Computed values

Crystal	Symmetry	System	Method	Remark	Result	measured
ScCo4Zn	F-43m	-	HSE06	-	lowest optical phonon at the zone centre (negative if imaginary) 116.2 cm⁻¹	-
HfTa3Ga2	Fmm2, #42	-	r²SCAN	-	mean Bader basin volume (Hf) 14.7 Å³; mean Bader basin volume (Ta) 18.3 Å³; mean Bader basin volume (Ga) 17.1 Å³	-
ordered Hf0.2Zr0.8Zn	P4/mmm, #123	-	OFR2	-	density of states within about 0.2 eV of the Fermi level 0.277 states/eV per atom	-
MgSnPBi	I212121, #24	-	TPSS	-	energy of formation -0.14 eV/atom	-
TmAgTe2	P-3m1	-	r²SCAN+rVV10	-	electron mass (in the ab plane) 0.38 m_e; electron mass (along c) 1.9 m_e	-
AlP/Ga0.6875In0.3125P heterojunction grown on Al0.125Ga0.875P(001)	-	-	HSE06 + SOC	-	electron barrier from the first layer into the second 0.495 eV; hole barrier from the first layer into the second -0.721 eV; calculated first layer's gap 2.21 eV; calculated second layer's gap 1.98 eV	-
elpasolite CLYB	-	-	HSE06	-	calculated least direct gap 5.28 eV; calculated band gap with spin-orbit coupling 5.16 eV; calculated least direct gap with spin-orbit coupling 5.16 eV	band gap 5.7 eV
strontium magnesium fluoride	Cmc21, #36	F vacancy, 4a (0, 0.47, 0.39), allowed μ_i giving the lowest defect ΔH_f	r²SCAN with HSE06 band edges	-	formation energy with Fermi level at valence band top (charge +1) -6.37 eV; formation energy with Fermi level at valence band top (charge 0) 1.30 eV; formation energy with Fermi level at valence band top (charge -1) 9.24 eV	-
Y2IrGa	P4/mmm, #123	-	r²SCAN	-	resistivity times mean free path along worst axis 14.6 ×10⁻¹⁶ Ω m²	-
MnRhVSe4	P1, #1	-	r²SCAN	-	largest spin moment within a sphere 4.19 μB	-
Y4Ag2ZnAl	R-3m, #166	-	r²SCAN	metallic, and in good metals electrons carry most of the heat	bulk over shear modulus 2.29; longitudinal sound speed 4.33 km/s; transverse sound speed 2.27 km/s; mean sound speed 2.54 km/s; Debye temperature 264 K; minimum lattice thermal conductivity 0.60 W/(m K)	-
Ni2Cu2Sn	I4mm, #107	-	MACE-MPA-0 (machine-learned potential)	-	volume 13.4 Å³/atom	-
C7H11NO5	P-1	-1% uniaxial strain along [010]	HSE06+D3(BJ)	-	volume 8.8 Å³/atom	unstrained C7H11NO5 (P-1): volume 9.05 Å³/atom (295 K, diffraction)
ordered Zr0.25Ti0.75Te2	R-3m, #166	-	r²SCAN+rVV10	-	volume 29.2 Å³/atom	-
MoNi2Al	P4/mmm	(110) surface, 7.6 Å film	r²SCAN	-	density of states within about 0.2 eV of the Fermi level 0.767 states/eV per atom	-
B11 TiCu	-	-	r²SCAN	-	interband ε2 (3 eV) 13; interband ε2 (5 eV) 10	-
Ba2Sr3CaMg2Si4O16	P3m1, #156	-	r²SCAN	has imaginary modes; without LO-TO splitting	top optical phonon 1082 cm-1	-
CsCo2Se2	I4/mmm, #139	-	MS-PBEl	doubtful: it relaxed to a cell whose proportions differ from the given one's by over 8%	volume 24.1 Å³/atom	-
Sr3BiN(110)/Er2O2Se(01-11) junction	-	-	r²SCAN+rVV10	-	work of separation 0.43 J/m²; shortest distance across 2.57 Å; interface dipole -0.69 eV	-
wadeite (K2ZrSi3O9)	-	Nb dopant on a Zr site	HSE06	-	transition level above valence band (+1/0) 4.11 eV; transition level below conduction band (+1/0) 2.57 eV; transition level above valence band (0/-1) 5.52 eV; transition level below conduction band (0/-1) 1.16 eV	-
K2Ac2PaTe6	C2/m, #12	-	r²SCAN+rVV10	-	distance to the next valence band of its spin 1.08 eV; distance to the valence top of the other spin 1.09 eV	-
calcium scandate	Pnma, #62	-	r²SCAN	-	electron density of states mass 1.1 m_e; effective density of conduction states at 300 K 3e+19 per cm³; distance to the next conduction band 0.20 eV; hole mass 2.2 m_e; hole density of states mass 2.8 m_e; effective density of valence states at 300 K 1.2e+20 per cm³	-
BaCrO3	C2221, #20	-	r²SCAN+U	-	net moment 0.00 μB/atom	-
Sr2MgAl2In	Cm	-	r²SCAN	-	energy of formation -0.32 eV/atom	-
m-hafnium oxide	-	Lu dopant on a Hf site next to an In dopant on a Hf site	HSE06	the host may rearrange around In_Hf–Lu_Hf(0)	net spin moment (charge 0) 0 μB	-
1L GaTe on a Co(10-10) electrode	-	-	r²SCAN+rVV10	-	unrelaxed work of separation 1.038 J/m²; spacing 2.257 Å; work function of the contact 4.819 eV; change of vacuum level on adding the sheet -0.650 eV	-
Li2Zn3F8	C2/m, #12	-	r²SCAN	-	bulk modulus 61 GPa	-
Cs2CrP3O10	P21/c, #14	-	r²SCAN+U shifted to the HSE06 gap	-	refractive index at long wavelengths 1.59; electronic permittivity 2.54; refractive index at 589 nm 1.61; birefringence at long wavelengths 0.018; birefringence at 589 nm 0.020; Abbe number 60	-
lithium tetraselenophosphate	I-42m, #121	-	HSE06	-	mean electron mass 0.98 m_e	-
Bi2HgSe2S2	R-3m, #166	-	r²SCAN+D4	-	density 7.66 g/cm³; energy above competing phases 53 meV/atom	-
Ca2PtZn3	P63/mmc, #194	-	r²SCAN	-	resistivity times mean free path along worst axis 14.2 ×10⁻¹⁶ Ω m²	-
AmCl4	P-1, #2	-	r²SCAN+rVV10	-	electron mass within layers 40 m_e; electron density of states mass 11 m_e; effective density of conduction states at 300 K 9.2e+20 per cm³; distance to the next conduction band of its spin 0.00 eV; distance to the conduction bottom of the other spin 1.21 eV; hole mass 4.3 m_e	-